First-principles data

CmSeBr (P21/c, No. 14) | r2SCAN+rVV10 | sizes of spin moments (with spin-orbit coupling, Cm): 6.59 μB
MgIr2Al2 (P4/mbm, No. 127), iridium-193 Mössbauer spectra | r²SCAN | isomer shift against Ir metal (Ir): 0.17 mm/s
TaW3 (Cmmm, No. 65) | r²SCAN | field gradient Vzz (Ta): 8.28 ×10²¹ V/m² | field gradient's asymmetry (Ta): 0.27 | quadrupole coupling size (Ta): 635 MHz | highest NQR line (Ta): 135 MHz
Sn2Ge3Se2S3 (Cm, No. 8) | GGA-PBEsol | density: 5.264 g/cm³ | mean distance to the nearest neighbour: 2.600 Å | lattice constant a: 12.49 Å | lattice constant b: 5.636 Å | lattice constant c: 8.826 Å | β of the conventional cell: 133.9 °
Sc3Zn7Ga2 (R-3m, No. 166) | r²SCAN | formation energy: -0.33 eV per atom
AuSc6S4 (Cmcm) | r²SCAN | states at the Fermi level per eV per atom of its element (Au 5d): 0.10 | states at the Fermi level per eV per atom of its element (Sc 3d): 0.85 | states at the Fermi level per eV per atom of its element (S 3p): 0.065
monolayer h-BN on TaN(110) | r2SCAN+rVV10 with HSE06 band edges | electron barrier: 2.013 eV | hole barrier: 3.608 eV
Cs3CrO4 (C2, No. 5) | r2SCAN+U | effective density of valence states at 300 K: 1.8e+20 per cm³ | distance to the next valence band of its spin: 2.44 eV | distance to the valence top of the other spin: 2.44 eV
VPd2Cu (I4/mmm), double counting: fixed, bands: pbesol, kelvin: 600 | PBEsol+DMFT at 600 K with a fixed double counting, paramagnetic | paramagnet's gap by DMFT: 0.0 eV | mass enhancement by DMFT: 2.22 | electronic heat capacity coefficient γ by DMFT, per formula unit: 24.0 mJ/(mol K²) | paramagnet's largest lasting local moment along one axis by DMFT: 1.44 μB | largest instantaneous local moment along one axis by DMFT: 2.35 μB
BiZnO2F (P21/m, No. 11) | r2SCAN+rVV10 | calculated least direct gap slope with log volume: 1.56 eV | hydrostatic bulk modulus: 36.5 GPa
α-AgF2 (Pbca) | r2SCAN shifted to the HSE06 gap | refractive index at long wavelengths: 2.15 | electronic permittivity: 4.63 | refractive index at 589 nm: 2.52 | birefringence at long wavelengths: 0.694 | birefringence at 589 nm: 1.102 | onset of direct absorption at 1 per μm: 2.68 eV
HoMnO3 (P63cm, No. 185) | HSE06 (remark: 4f levels left out) | calculated band gap: 2.66 eV; vs observed: optical gap = 1.35 eV (powder, absorption edge)
MnVF6 (P-1, No. 2) | r2SCAN+U | magnetic moment: 0.75 μB per atom
PtSiP (P21) | HSE06 | calculated least direct gap: 0.99 eV | calculated band gap with spin-orbit coupling: 0.50 eV | calculated least direct gap with spin-orbit coupling: 0.93 eV
Sr2FeAuO6 (C2/m) | r²SCAN | Curie Weiss temperature: -423 K
a-N28Ti28Mg23Cu21 | r²SCAN (remark: a learned potential made the glass; the alloy has partly unmixed; some cells are partly ordered) | harmonic heat capacity (100 K): 0.276 J/(g K) | harmonic heat capacity (150 K): 0.398 J/(g K) | harmonic heat capacity (200 K): 0.479 J/(g K) | harmonic heat capacity (250 K): 0.533 J/(g K) | harmonic heat capacity (300 K): 0.571 J/(g K) | harmonic heat capacity (400 K): 0.615 J/(g K)